Simulation summary

Ga2 Ta8 V1 (space group C2/m) by DFT (r2SCAN) → interband part of Im ε(ω) at a photon energy of 3 eV 17, interband part of Im ε(ω) at a photon energy of 5 eV 14
Al2 B1 Ga1 N4 (space group I-4), under an applied pressure of 8 GPa by DFT-PBEsol (remark: without LO-TO splitting) → highest optical phonon frequency at Γ 821 cm⁻¹
Bi4Se3 (0001) (R-3m)/calcium cyanamide (01-12) (R-3m) by r²SCAN+rVV10 → smallest cross-interface atomic separation 3.15 Å, dipole potential step across the interface 0.23 eV
La2 N3 Si1 (space group C2/m) by DFT (r2SCAN) → r2SCAN electronic dielectric constant 7.94
Cs2AgF4 (space group Cmce) by PBE+D3 (remark: in its own antiferromagnetic order) → magnetic moment 0.0 μ_B/atom; vs expt.: saturation moment per atom 0.1143 μB (K2NiF4-type layered perovskite, powder, 5 K, field-magnetization scan)
In1 Sc1 Te3 (space group Pnma) by DFT (r2SCAN) → formation energy per atom -0.9 eV/atom
Bi12 Ir4 Sr1 (space group Im-3) by r²SCAN+rVV10 → Sr 4d contribution to N(E_F) in states per eV per Sr atom 0.15, Ir 5d contribution to N(E_F) in states per eV per Ir atom 0.43, Bi 6s contribution to N(E_F) in states per eV per Bi atom 0.056, Bi 6p contribution to N(E_F) in states per eV per Bi atom 0.20
Ag1 La1 O1 S1 (space group Pcca) by DFT (r2SCAN) → per-atom electron population of the occupied Ag(4d) states 9.8, mean energy of the filled silver 4d states measured from the valence band edge -3.58 eV, per-atom electron population of the occupied La(5d) states 1.3, mean energy of the filled lanthanum 5d states measured from the valence band edge -2.85 eV, per-atom electron population of the occupied La(4f) states 0.2, mean energy of the filled lanthanum 4f states measured from the valence band edge -1.96 eV
zinc blende ZnS (space group F-43m), point defect V_Zn by hybrid DFT (HSE06) → ε(0/-2) − E_v 0.94 eV, E_c − ε(0/-2) 2.44 eV
Cs4 H1 I1 Te1 (space group I4mm), (100) face, 5.6-Å-thick slab by DFT-PBEsol → surface energy σ 0.1 J/m²
Au4 In1 Sc2 Y1 (space group R-3m) by DFT (r2SCAN) → electric field gradient V_zz at Y -5.65 ×10²¹ V/m², EFG asymmetry parameter η at the Y site 0.00, electric field gradient V_zz at Sc 3.56 ×10²¹ V/m², EFG asymmetry parameter η at the Sc site 0.00, magnitude of C_Q(Sc) 18.9 MHz, highest nuclear quadrupole resonance frequency of scandium 4.05 MHz
B3 Na1 O5 (space group P2_1/c) by AM05 → mean atomic volume 12 Å³ per atom; vs expt.: volume 11.12 Å³/atom (diffraction)